First-principles data

compound & symmetry & case & experimental value & method & remark & result \\
\hline
Be4Si3BC3N & R3m & - & - & r2SCAN & - & energy of formation -0.38 eV/atom \\
La5Sn2N2 & P4/mmm & - & - & r²SCAN+rVV10 & - & electrons per atom (filled shells, La 5d) 1.7; band centre from the Fermi level (filled shells, La 5d) -2.15 eV; electrons per atom (filled shells, La 4f) 0.2; band centre from the Fermi level (filled shells, La 4f) -1.98 eV; electrons per atom (filled shells, Sn 5s) 1.4; band centre from the Fermi level (filled shells, Sn 5s) -6.90 eV \\
P63/mmc ZrNi3(10-11) on I-42d ZnCN2(110) & - & - & - & r²SCAN+rVV10 & this method failed a lab check: work of separation & work of separation 1.94 J/m² \\
Nb3MoMn8 & P1 & - & - & r2SCAN & - & elastic constant (C44) 97.1 GPa; elastic constant (C55) 86.9 GPa; elastic constant (C66) 100 GPa; elastic constant (C14) 3.2 GPa; elastic constant (C15) -2.0 GPa; elastic constant (C16) -0.8 GPa \\
SiAs4Se8 & F-43m & missing silicon atom, at the defect's most favorable μ limit & - & r²SCAN+rVV10 with HSE06 band edges & - & formation energy with Fermi level at valence band top (charge +2) 0.56 eV; formation energy with Fermi level at valence band top (charge +1) 0.55 eV; formation energy with Fermi level at valence band top (charge 0) 0.51 eV; formation energy with Fermi level at valence band top (charge -2) 1.43 eV; formation energy with Fermi level at valence band top (charge -3) 1.85 eV; formation energy with Fermi level at valence band top (charge -4) 2.12 eV \\
CsDyZnSe3 & Cmcm & 300 K & - & r²SCAN+rVV10 & - & cubic forces at classical thermal displacements percent of harmonic 21; four phonon percent of heat carrying phonons scattering 13; tunnelling percent of conductivity 5 \\
Li4(OH)3Br & P21/m & - & - & r²SCAN shifted to the HSE06 gap & - & refractive index at 589 nm (along b) 1.54; refractive index at 589 nm (nearly perpendicular to the bc plane) 1.54; refractive index at 589 nm (at 10° from c) 1.55 \\
R3m MoS2(0001) covered by Cmcm Fe3Al2Si4(001) & - & - & - & r²SCAN+rVV10 & - & shortest distance across 2.13 Å; interface dipole -0.85 eV \\
Te2SO7 & Pmn21 & C on O's site, site 2a at 0 0.36 0.22 & - & r²SCAN+rVV10 with HSE06 band edges & The perfect crystal gains by a distortion that a defect or a carrier set off in another calculation, so it is probably unstable at 0 K, and these numbers are for the undistorted form & transition level above valence band (-1/-2) 2.43 eV; transition level below conduction band (-1/-2) 2.02 eV \\
BaMgGa & P-62m & - & - & r2SCAN & - & quadrupole coupling size (Mg) 0.479 MHz; highest NQR line (Mg) 0.144 MHz \\
KBaPSe4 & Pnma & - & - & r²SCAN and r²SCAN+rVV10 & - & static permittivity 9.4 \\
Th2N2S & P-3m1 & - & - & r2SCAN & - & mean phonon frequency (Th) 125 cm-1; mean phonon frequency (N) 440 cm-1; mean phonon frequency (S) 212 cm-1 \\
Y2ScNi2 & C2/m & - & - & r2SCAN & - & log moment slope with log volume 0.21; hydrostatic bulk modulus 70.1 GPa \\
CaIr2Zn4 & I4/mmm & (101)-oriented surface, 8.2 Å thin film & - & PBEsol & - & work function 4.76 eV \\
amorphous Ge26Se69Te5 & - & - & - & r²SCAN with HSE06's shift & a learned potential made the glass & refractive index at 1550 nm 2.497 \\
B4Al3NP6 & R3m & - & - & HISS & - & calculated band gap 0.80 eV \\
I4/mmm Ba2ZnN2(001) covered by P63mc CdS(10-10), fit 2 & - & - & - & r²SCAN+rVV10 & - & work of separation 1.06 J/m²; shortest distance across 2.10 Å; interface dipole 2.64 eV \\
SnGe2C2 & Imm2 & - & - & PBEsol & - & energy of formation 1.07 eV/atom \\
C13H12AgN3O3 & P-1 & - & - & r²SCAN+rVV10 & - & field gradient Vzz (Ag) -10.9 ×10²¹ V/m²; field gradient's asymmetry (Ag) 0.95 \\
LiScSeS & R3m & - & - & r2SCAN & - & energy above hull 7 meV/atom; cohesive energy 4.69 eV/atom; density 3.51 g/cm³ \\
HfTiO4 & I41/a & titanium self-interstitial & - & r²SCAN with HSE06 band edges & further charges may be stable & transition level above valence band (+4/+3) 3.19 eV; transition level below conduction band (+4/+3) 1.78 eV; transition level above valence band (+3/+2) 3.40 eV; transition level below conduction band (+3/+2) 1.57 eV; transition level above valence band (+2/+1) 3.80 eV; transition level below conduction band (+2/+1) 1.17 eV \\
AgPbFeF6 & P42nm & - & - & r²SCAN+U & - & electron density of states mass 30 m_e; effective density of conduction states at 300 K 4e+21 per cm³; distance to the next conduction band of its spin 0.00 eV; hole mass 8.5 m_e; hole density of states mass 16 m_e; effective density of valence states at 300 K 1.6e+21 per cm³ \\
Tl3(SO4)F & P-43m & - & - & r2SCAN & - & field gradient Vzz (Tl) -4.28 ×10²¹ V/m²; field gradient's asymmetry (Tl) 0.00; field gradient Vzz (S) 0.00 ×10²¹ V/m²; field gradient Vzz (O) 13.3 ×10²¹ V/m²; field gradient's asymmetry (O) 0.00; quadrupole coupling size (O) 8.25 MHz \\
Sc2O2S & P-3m1 & (0001)-oriented surface & - & r2SCAN & - & surface energy 1.01 J/m2 \\
D88 Ti5Si3 & - & - & bulk modulus = 140 GPa (single crystal, Hill average of elastic constants measured by resonance) & HSEsol & - & bulk modulus 165 GPa \\
MgCdSn2Sb4 & I-4 & - & - & PET-OMat-S (machine-learned potential) & - & lowest optical phonon at the zone centre (negative if imaginary) 29.75 cm⁻¹ \\
Sc2InGaN4 & P3m1 & -0.8% [0001] uniaxial strain & - & r2SCAN & - & energy relative to the unstrained cell 0.314 meV/atom; uniaxial stress, positive in tension -0.771 GPa \\
Fe5Co3 & Immm & - & - & r2SCAN & - & permittivity at 633 nm (ε1) -1.5; permittivity at 633 nm (ε2) 19 \\
FrSF5 & Pnma & - & - & r2SCAN & - & field gradient Vzz (Fr) 7.88 ×10²¹ V/m²; field gradient's asymmetry (Fr) 0.72; field gradient Vzz (S) -13.8 ×10²¹ V/m²; field gradient's asymmetry (S) 0.00; quadrupole coupling size (S) 23.1 MHz; highest NQR line (S) 11.6 MHz \\
FeSn2 & I4/mcm & double counting: fixed, bands: pbesol, kelvin: 600 & - & PBEsol+DMFT at 600 K with a fixed double counting, paramagnetic & - & paramagnet's gap by DMFT 0.0 eV; mass enhancement by DMFT 3.90; electronic heat capacity coefficient γ by DMFT, per formula unit 62.1 mJ/(mol K²); paramagnet's largest lasting local moment along one axis by DMFT 1.44 μB; largest instantaneous local moment along one axis by DMFT 2.14 μB \\
LaPd3–Ga2AsP(001) interface & - & - & - & r²SCAN with HSE06 band edges & this method failed its lab check & electron barrier 1.02 eV; hole barrier 0.78 eV \\
Mg3PbH2 & Cmcm & - & - & SevenNet-l3i5 (machine-learned potential) & doubtful: it relaxed to a cell whose proportions differ from the given one's by over 8% & energy of formation -0.09 eV/atom \\